Calculations on Au2ZnAl2 (space group Pmmn) with r²SCAN yield a plasma frequency of 7.00 eV, a √⟨v_F²⟩ of 11.7 ×10⁵ m/s, a λ × ρ$_{0}$ of 12.1 ×10⁻¹⁶ Ω m², a ħω_p,min of 5.73 eV, a highest plasma frequency ω$_{p}$ in any direction of 7.59 eV and a resistivity–mean free path product along the best axis of 10.4 ×10⁻¹⁶ Ω m².

Calculations on hexagonal Zr$_{5}$AgBi$_{3}$ (space group P6$_{3}$/mcm) with r²SCAN yield a plasma frequency of 2.68 eV, a √⟨v_F²⟩ of 3.78 ×10⁵ m/s, a λ × ρ$_{0}$ of 27.8 ×10⁻¹⁶ Ω m², a ħω_p,min of 2.06 eV, a highest plasma frequency ω$_{p}$ in any direction of 3.61 eV and a resistivity–mean free path product along the best axis of 16.2 ×10⁻¹⁶ Ω m².

With r²SCAN, we obtain for orthorhombic ZrFeB$_{4}$ (space group Cmmm) a plasma frequency of 1.91 eV, a √⟨v_F²⟩ of 2.59 ×10⁵ m/s, a λ × ρ$_{0}$ of 37.1 ×10⁻¹⁶ Ω m², a ħω_p,min of 1.86 eV, a highest plasma frequency ω$_{p}$ in any direction of 1.99 eV and a resistivity–mean free path product along the best axis of 33.7 ×10⁻¹⁶ Ω m².

Calculations on NbV4Mo3 (space group Pmmm) with r²SCAN yield a plasma frequency of 6.58 eV, a √⟨v_F²⟩ of 4.80 ×10⁵ m/s, a λ × ρ$_{0}$ of 6.24 ×10⁻¹⁶ Ω m², a ħω_p,min of 5.90 eV, a highest plasma frequency ω$_{p}$ in any direction of 7.42 eV and a resistivity–mean free path product along the best axis of 4.88 ×10⁻¹⁶ Ω m².

With r²SCAN, we obtain for tetragonal V$_{5}$Pt$_{4}$Ga (space group P4/mmm) a plasma frequency of 3.22 eV, a √⟨v_F²⟩ of 3.12 ×10⁵ m/s, a λ × ρ$_{0}$ of 16.1 ×10⁻¹⁶ Ω m², a ħω_p,min of 1.95 eV, a highest plasma frequency ω$_{p}$ in any direction of 3.69 eV and a resistivity–mean free path product along the best axis of 12.3 ×10⁻¹⁶ Ω m².

With r²SCAN, we obtain for tetragonal Ni$_{2}$Pt$_{3}$Au (space group P4/mmm) a plasma frequency of 6.38 eV, a √⟨v_F²⟩ of 5.10 ×10⁵ m/s, a λ × ρ$_{0}$ of 7.95 ×10⁻¹⁶ Ω m², a ħω_p,min of 5.78 eV, a highest plasma frequency ω$_{p}$ in any direction of 6.66 eV and a resistivity–mean free path product along the best axis of 7.16 ×10⁻¹⁶ Ω m².

Calculations on tetragonal Ba$_{2}$FeInO$_{6}$ (space group P4/mmm) with r2SCAN+U yield a plasma frequency of 2.58 eV, a √⟨v_F²⟩ of 2.68 ×10⁵ m/s, a λ × ρ$_{0}$ of 25.6 ×10⁻¹⁶ Ω m², a ħω_p,min of 0.92 eV, a highest plasma frequency ω$_{p}$ in any direction of 3.10 eV and a resistivity–mean free path product along the best axis of 19.1 ×10⁻¹⁶ Ω m².

With r²SCAN, we obtain for cubic Ta$_{6}$RhPt (space group Pm$\bar{3}$) a plasma frequency of 2.81 eV, a √⟨v_F²⟩ of 2.58 ×10⁵ m/s and a λ × ρ$_{0}$ of 18.8 ×10⁻¹⁶ Ω m².

With r2SCAN+rVV10, we obtain for Ba4SnTeBr2 (space group P2/m) a plasma frequency of 0.62 eV, a √⟨v_F²⟩ of 2.00 ×10⁵ m/s, a λ × ρ$_{0}$ of 279 ×10⁻¹⁶ Ω m², a ħω_p,min of 0.50 eV, a highest plasma frequency ω$_{p}$ in any direction of 0.79 eV and a resistivity–mean free path product along the best axis of 168 ×10⁻¹⁶ Ω m².

With r²SCAN, we obtain for orthorhombic La$_{3}$RhGe$_{2}$ (space group Pnma) a plasma frequency of 0.92 eV, a √⟨v_F²⟩ of 2.45 ×10⁵ m/s, a λ × ρ$_{0}$ of 150 ×10⁻¹⁶ Ω m², a ħω_p,min of 0.67 eV, a highest plasma frequency ω$_{p}$ in any direction of 1.16 eV and a resistivity–mean free path product along the best axis of 104 ×10⁻¹⁶ Ω m².

With r²SCAN, we obtain for PtSi (space group R-3m) a plasma frequency of 7.73 eV, a √⟨v_F²⟩ of 11.4 ×10⁵ m/s, a λ × ρ$_{0}$ of 9.69 ×10⁻¹⁶ Ω m², a ħω_p,min of 7.09 eV, a highest plasma frequency ω$_{p}$ in any direction of 8.03 eV and a resistivity–mean free path product along the best axis of 9.20 ×10⁻¹⁶ Ω m². As measured, PtSi (Pnma) has a plasma energy of 3.69 eV (film, IR ellipsometry).

Calculations on tetragonal HfIrAuZn (space group I$\bar{4}$m2) with r²SCAN yield a plasma frequency of 1.69 eV, a √⟨v_F²⟩ of 3.73 ×10⁵ m/s, a λ × ρ$_{0}$ of 76.8 ×10⁻¹⁶ Ω m², a ħω_p,min of 1.54 eV, a highest plasma frequency ω$_{p}$ in any direction of 1.76 eV and a resistivity–mean free path product along the best axis of 74.8 ×10⁻¹⁶ Ω m².

Calculations on cubic La$_{6}$CoRuIn$_{2}$ (space group Fm$\bar{3}$m) with r²SCAN yield a plasma frequency of 3.47 eV, a √⟨v_F²⟩ of 3.88 ×10⁵ m/s and a λ × ρ$_{0}$ of 17.5 ×10⁻¹⁶ Ω m².

With r²SCAN, we obtain for tetragonal U$_{2}$PtC$_{2}$ (space group I4/mmm) a plasma frequency of 3.12 eV, a √⟨v_F²⟩ of 3.07 ×10⁵ m/s, a λ × ρ$_{0}$ of 18.3 ×10⁻¹⁶ Ω m², a ħω_p,min of 1.58 eV, a highest plasma frequency ω$_{p}$ in any direction of 3.65 eV and a resistivity–mean free path product along the best axis of 13.9 ×10⁻¹⁶ Ω m².

With r²SCAN, we obtain for cubic ScNbFe$_{4}$ (space group F$\bar{4}$3m) a plasma frequency of 3.74 eV, a √⟨v_F²⟩ of 3.20 ×10⁵ m/s, a λ × ρ$_{0}$ of 11.8 ×10⁻¹⁶ Ω m² and a current spin polarization of 11 %.

With r²SCAN, we obtain for monoclinic La$_{8}$Ag$_{2}$Zn (space group C2/m) a plasma frequency of 2.56 eV, a √⟨v_F²⟩ of 2.63 ×10⁵ m/s, a λ × ρ$_{0}$ of 21.1 ×10⁻¹⁶ Ω m², a ħω_p,min of 2.49 eV, a highest plasma frequency ω$_{p}$ in any direction of 2.64 eV and a resistivity–mean free path product along the best axis of 20.2 ×10⁻¹⁶ Ω m².